Calculations on Mg$_2$NiRuSb$_2$ (space group Ibam, No. 72) with r²SCAN yield a CIE L* of 65, a color coordinate a* of 3, a CIE b* of -2 and a CIELAB chroma C* of 4. With AM05, we obtain for In$_4$Ga$_3$P$_5$Bi$_2$ (space group R3m, No. 160) (remark: doubtful: it includes the strain energy of another functional's geometry) a heat of formation of -0.02 eV atom⁻¹. With r²SCAN, we obtain for Ti$_2$TaSb (space group Ama2, No. 40) a V$_{zz}$(Ta) of -3.63 ×10²¹ V/m², an EFG asymmetry parameter η at the Ta site of 0.45, a Ta quadrupolar coupling magnitude of 278 MHz, a highest-frequency Ta NQR line of 58.4 MHz, a V$_{zz}$(Sb) of 0.58 ×10²¹ V/m² and an EFG asymmetry parameter η at the Sb site of 0.01. With r²SCAN+rVV10, we obtain for C$_5$H$_9$BCl$_3$CuNO$_3$ (space group Cc, No. 9) a NN H–Cl separation of 2.11 Å and a NN Cu–Cl separation of 2.27 Å. Calculations on tetragonal hafnium oxide with r²SCAN yield a V$_{zz}$(Hf) of 15.5 ×10²¹ V/m², an EFG asymmetry parameter η at the Hf site of 0.00, a Hf quadrupolar coupling magnitude of 1264 MHz, a highest-frequency Hf NQR line of 271 MHz, a V$_{zz}$(O) of 0.86 ×10²¹ V/m² and an EFG asymmetry parameter η at the O site of 0.23. Calculations on electrons in CuAu-type In$_{0.5}$Ga$_{0.5}$P with HSE06 + SOC yield a thermoelectric power at 600 K and a carrier density of 1e+18 cm⁻³ of -352 μV K⁻¹, a thermoelectric power at 600 K and a carrier density of 1e+19 cm⁻³ of -193 μV K⁻¹ and a thermoelectric power at 600 K and a carrier density of 1e+20 cm⁻³ of -113 μV K⁻¹. Calculations on Ti$_3$Co$_2$Zn (space group P4/mmm, No. 123) with r²SCAN yield an incompressibility of 146 GPa. Calculations on SrSi$_2$ (strontium disilicide) (space group P6$_3$/mmc, No. 194) with r²SCAN yield a V/N of 23.1 Å^3/atom. Measurements on SrSi2 (P4332) find a volume of 23.04 Å³/atom (diffraction). With r²SCAN, we obtain for Sc$_8$IrSn$_2$ (space group C2/m, No. 12) a plasma frequency of 1.36 eV, an rms electron group velocity at E$_F$ of 1.57 ×10⁵ m/s, a ρ·λ of 44.8 ×10⁻¹⁶ Ω m², a minimum unscreened plasma frequency of 1.21 eV, a maximum plasma energy ħω_p of 1.55 eV and a ρ × λ (best axis) of 35.6 ×10⁻¹⁶ Ω m². With RPA@r²SCAN, we obtain for LaVN$_2$ (space group P4/mmm, No. 123) a heat of formation of -1.17 eV atom⁻¹. With r²SCAN+U, we obtain for Ca$_2$NbMoO$_6$ (space group C2/m, No. 12) an energy above hull (E$_{hull}$) of 0.0 meV per atom and a calculated density of 4.90 g cm⁻³. With AM05, we obtain for NaCuSe (space group Cmme) (+1% biaxial strain in the (001) plane) a V/N of 25.0 Å^3/atom. Experiment gives unstrained NaCuSe (P4/nmm) a volume of 19.11 Å³/atom (diffraction). With GGA-PBEsol, we obtain for Sn$_3$Ge$_4$S$_3$Se$_4$ (space group R3m, No. 160) a heat of formation of -0.32 eV atom⁻¹. Calculations on Cl$_{\mathrm{O}}$ in La$_2$Si$_2$O$_7$ (lanthanum disilicate) (space group C2/m, No. 12) (8j position, fractional coordinates 0.23, 0.14, 0.23, at the defect's most favourable allowed chemical potentials) with r²SCAN with HSE06 band edges yield a formation energy (E$_F$ = E$_g$/2) of 1.87 eV. With r²SCAN+U+rVV10, we obtain for Sr3Cu2O4I2 (space group I4/mmm) a heat of formation of -2.01 eV atom⁻¹. With GGA-PBEsol, we obtain for LaPd (space group Cmcm, No. 63) a softest optical mode frequency at q = 0 (negative if unstable) of 67.94 cm-1. With r²SCAN, we obtain for Al$_2$S$_3$ (aluminum sulfide) (space group R-3c, No. 167) an average Al vibrational frequency ω$_{av}$ of 279 cm-1 and an average S vibrational frequency ω$_{av}$ of 277 cm-1. With HSE, we obtain for the (100) surface plane of LaCu$_2$P$_2$ (space group I4/mmm, No. 139) (11.6-Å-thick slab) a workfunction of 4.03 eV. Calculations on C$_{18}$H$_{36}$N$_8$O$_8$S$_2$ (space group P-1, No. 2) with r²SCAN+rVV10 shifted to the HSE06 gap yield a direct absorption edge (α = 1 μm⁻¹) of 4.41 eV, a theoretical absorption onset relative to the band gap of 0.02 eV, a direct absorption edge (α = 10 μm⁻¹) of 4.41 eV, a direct-transition absorption coefficient α(589 nm) of 0.00 per μm and an ideal solar cell efficiency η (thickness L = 0.5 μm, direct absorption) of 0.0 %. With r²SCAN, we obtain for gamma-zinc phosphate a constant-volume specific heat (Cv, 298 K) of 0.572 J/(g K). Calculations on fct CoPt with r²SCAN yield an unsigned on-site spin magnetic moment (Co, w/ SOC) of 2.19 μB, an unsigned on-site spin magnetic moment (Pt, w/ SOC) of 0.39 μB and a net μ$_{spin}$ (SOC) of 2.44 μB per formula unit. Calculations on CsRb$_3$KHg (space group P2$_1$/m, No. 11) with r²SCAN yield a NN K–Hg separation of 3.63 Å, a NN Rb–Hg separation of 3.83 Å and a NN Cs–Hg separation of 4.59 Å. Calculations on the (110) surface plane of TiAuAl (space group I4mm, No. 107) (6.2-Å-thick slab) with r²SCAN yield an avg. NN distance r$_{NN}$ of 2.689 Å, a z$_{max}$ − z$_{min}$ of the slab's atomic positions of 4.247 Å and a smallest interatomic separation of 2.652 Å. With LDA, we obtain for pyrite FeS2 (space group Pa-3) a speed of sound for longitudinal waves of 8.74 km s⁻¹, a transverse sound speed c$_T$ of 5.48 km s⁻¹ and a Θ$_D$ of 773 K. Experiment gives it a longitudinal speed of sound of 8.1 km/s (pyrite), a transverse speed of sound of 5.01 km/s (from the shear modulus and density) and a Debye temperature of 630 K (calorimetric, Debye fit near T/theta = 0.3).